| Crystal | Space group | experiment | Functional | Remark | Result |
|---|---|---|---|---|---|
| Hg<sub>2</sub>CuAgF<sub>8</sub> | P-1, #2 | - | HSE06 hybrid DFT | - | size of the largest magnetic moment inside any copper atomic sphere 0.80 μB; size of the largest magnetic moment inside any silver atomic sphere 0.62 μB |
| MoNaKBr<sub>6</sub> | P-31c, #163 | - | HSE06 hybrid DFT | - | size of the largest magnetic moment inside any molybdenum atomic sphere 1.53 μB |
| CaCr2O4 | Fd-3m | CaCr2O4 (Pnma): ordered moment 2.88 μB (for Cr, 1.5 K, neutron powder diffraction) | HSE06 hybrid DFT | - | size of the largest magnetic moment inside any chromium atomic sphere 2.52 μB |
| V<sub>4</sub>MgO<sub>10</sub> | Amm2, #38 | - | HSE06 hybrid DFT | - | size of the largest magnetic moment inside any vanadium atomic sphere 0.70 μB |
| Co<sub>2</sub>CaGe<sub>2</sub> | I4/mmm, #139 | - | HSE06 hybrid DFT | - | size of the largest magnetic moment inside any cobalt atomic sphere 1.65 μB |
| YbPrSe<sub>3</sub> | Cmcm, #63 | - | HSE06 hybrid DFT | 4f moments left out | size of the largest magnetic moment inside any ytterbium atomic sphere 0.95 μB |
| CuMgS<sub>2</sub>O<sub>8</sub> | P2<sub>1</sub>/c, #14 | - | HSE06 hybrid DFT | - | size of the largest magnetic moment inside any copper atomic sphere 0.79 μB |
| NiRbCs<sub>2</sub>Br<sub>6</sub> | P-3m1, #164 | - | HSE06 hybrid DFT | - | size of the largest magnetic moment inside any nickel atomic sphere 1.46 μB |
| Mn<sub>2</sub>Fr<sub>3</sub>Br<sub>7</sub> | I4/mmm, #139 | - | HSE06 hybrid DFT | - | size of the largest magnetic moment inside any manganese atomic sphere 4.53 μB |
| Mn<sub>2</sub>AgBr<sub>6</sub> | P-31m, #162 | - | HSE06 hybrid DFT | - | size of the largest magnetic moment inside any manganese atomic sphere 4.44 μB; size of the largest magnetic moment inside any silver atomic sphere 0.14 μB |
| Tutton salt Rb<sub>2</sub>Mn(SO<sub>4</sub>)<sub>2</sub>·6H<sub>2</sub>O | - | - | HSE06 hybrid DFT | - | size of the largest magnetic moment inside any manganese atomic sphere 4.28 μB |
| BaCrF4 | C2/m | - | HSE06 hybrid DFT | - | size of the largest magnetic moment inside any chromium atomic sphere 3.05 μB |
| Cd<sub>2</sub>Cs<sub>2</sub>F<sub>7</sub> | C2/m, #12 | - | HSE06 hybrid DFT | - | size of the largest magnetic moment inside any fluorine atomic sphere 0.19 μB; size of the largest magnetic moment inside any cadmium atomic sphere 0.11 μB |
| Ag2(O2)F3 | P-1 | - | HSE06 hybrid DFT | - | size of the largest magnetic moment inside any oxygen atomic sphere 0.52 μB; size of the largest magnetic moment inside any silver atomic sphere 0.23 μB; size of the largest magnetic moment inside any fluorine atomic sphere 0.15 μB |
| Co<sub>3</sub>P<sub>4</sub>O<sub>14</sub> | P-1, #2 | - | HSE06 hybrid DFT | - | size of the largest magnetic moment inside any cobalt atomic sphere 3.01 μB; size of the largest magnetic moment inside any oxygen atomic sphere 0.14 μB |
| CrBa<sub>2</sub>N<sub>3</sub> | Cmcm, #63 | - | HSE06 hybrid DFT | - | size of the largest magnetic moment inside any chromium atomic sphere 0.73 μB |
| Al<sub>2</sub>CuS<sub>4</sub> | Fd-3m, #227 | - | HSE06 hybrid DFT | - | size of the largest magnetic moment inside any copper atomic sphere 0.22 μB |
| YMnCrO6 | P-31c | - | HSE06 hybrid DFT | - | size of the largest magnetic moment inside any manganese atomic sphere 2.59 μB; size of the largest magnetic moment inside any chromium atomic sphere 1.04 μB |
| FeKGe<sub>2</sub>O<sub>6</sub> | C2/c, #15 | - | HSE06 hybrid DFT | - | size of the largest magnetic moment inside any iron atomic sphere 4.04 μB; size of the largest magnetic moment inside any oxygen atomic sphere 0.10 μB |
| FeSeBr<sub>7</sub> | Pc, #7 | - | HSE06 hybrid DFT | - | size of the largest magnetic moment inside any iron atomic sphere 3.92 μB; size of the largest magnetic moment inside any bromine atomic sphere 0.14 μB |
| CoTi<sub>2</sub>O<sub>10</sub>P<sub>2</sub> | P2<sub>1</sub>/c, #14 | - | HSE06 hybrid DFT | - | size of the largest magnetic moment inside any cobalt atomic sphere 2.64 μB |
| MnCu<sub>2</sub>TlCl<sub>8</sub> | P-1, #2 | - | HSE06 hybrid DFT | - | size of the largest magnetic moment inside any manganese atomic sphere 3.73 μB; size of the largest magnetic moment inside any copper atomic sphere 0.67 μB; size of the largest magnetic moment inside any chlorine atomic sphere 0.14 μB |
| ZrRb<sub>6</sub>F<sub>12</sub> | R-3, #148 | - | HSE06 hybrid DFT | - | size of the largest magnetic moment inside any fluorine atomic sphere 0.34 μB |
| K<sub>2</sub>F<sub>13</sub> | P-1, #2 | - | HSE06 hybrid DFT | - | size of the largest magnetic moment inside any fluorine atomic sphere 0.49 μB |